[experimental] AgTe3 (R3m, hexagonal axes, Z = 3, diffraction): cell volume V = 341.2 Å³
[experimental] HoZn3P3 (P63/mmc, Z = 2, polycrystal, 295 K, powder X-ray diffraction): cell volume V = 271.1 Å³